{"compound": "AlB2-type zirconium diboride (ZrB2)", "space_group": "No. 191", "method": "GGA-PBEsol", "mean linear expansion coefficient α at 300 K [ppm/K]": 4.655, "overall Grueneisen parameter (T = 300 K)": 1.330, "Cp(300 K) [J/(mol K)]": 48.18, "entropy at 298.15 K [J/(mol K)]": 34.89, "lab value": "linear thermal expansion coefficient = 6.8 10⁻⁶/K (coating material), heat capacity = 48.2 J/(mol K) (C32, 298 K), standard entropy = 35.9 J/(mol K) (298 K)"}
{"compound": "W-Mo compound WMo2", "space_group": "No. 139", "method": "GGA-PBEsol", "entropy at 298.15 K [J/(mol K)]": 89.97}
{"compound": "Li3N3Br2", "space_group": "No. 12", "system": "element: Li", "method": "PET-MAD, harmonic, on a structure that the potential relaxed and DFT didn't", "upper-to-lower edge frequency ratio of the lowest phonon band gap (machine-learning potential, 1 if no gap)": 1.5, "EZP (ML potential) [meV/atom]": 65.6, "vibrational entropy at 298 K by a learned potential [J/(mol K)]": 223.2, "average vibrational frequency of Li from a machine-learning potential [1/cm]": 238, "mean force constant of Li from a machine-learned potential [N/m]": 26}
{"compound": "B2 YRh", "method": "PET-OMAD-S (machine-learned potential)", "mean linear expansion coefficient α at 300 K [ppm/K]": 10.63, "overall Grueneisen parameter (T = 300 K)": 1.696, "Cp(300 K) [J/(mol K)]": 49.06, "entropy at 298.15 K [J/(mol K)]": 78.78}
{"compound": "NaCo2O4 (sodium cobalt oxide)", "space_group": "No. 59", "system": "double counting: following, kelvin: 600", "method": "PBEsol+DMFT at 600 K, paramagnetic", "DMFT bandgap Eg in the PM phase [eV]": 0.0, "mass enhancement m*/m from DFT+DMFT": 1.8, "DMFT electronic specific heat coefficient per formula unit [mJ/(mol K²)]": 26.2, "largest long-lived local moment along one axis in paramagnetic DMFT [μ_B]": 0.5, "largest instantaneous local magnetic moment along one axis from DMFT [μ_B]": 1.35, "lab value": "NaCo2O4 (P63/mmc): Sommerfeld coefficient = 49.98 mJ/(mol K²) (approximate value)"}
{"compound": "rocksalt quicklime (CaO)", "space_group": "No. 225", "method": "GGA-PBE", "mean linear expansion coefficient α at 300 K [ppm/K]": 12.80, "overall Grueneisen parameter (T = 300 K)": 1.619, "Cp(300 K) [J/(mol K)]": 43.42, "entropy at 298.15 K [J/(mol K)]": 41.82, "lab value": "linear thermal expansion coefficient = 12.6 10⁻⁶/K (cubic), Grüneisen parameter = 1.27, heat capacity = 42 J/(mol K) (298.15 K, evaluated compilation), standard entropy = 9.5 cal/(mol K) (cubic)"}
{"compound": "NaCl-type lanthanum monoselenide (LaSe)", "method": "GGA-PBEsol", "mean linear expansion coefficient α at 300 K [ppm/K]": 10.73, "overall Grueneisen parameter (T = 300 K)": 1.686, "Cp(300 K) [J/(mol K)]": 49.80, "entropy at 298.15 K [J/(mol K)]": 79.68, "lab value": "heat capacity = 11.757 cal/(mol K) (298 K), standard entropy = 19.4 cal/(mol K) (298 K)"}
{"compound": "Li2ScRhSi2 (lithium scandium rhodium silicide)", "space_group": "No. 2", "method": "a learned potential, harmonic, on a structure that the potential relaxed and DFT didn't", "upper-to-lower edge frequency ratio of the lowest phonon band gap (machine-learning potential, 1 if no gap)": 1.04, "EZP (ML potential) [meV/atom]": 48.9, "vibrational entropy at 298 K by a learned potential [J/(mol K)]": 143.4}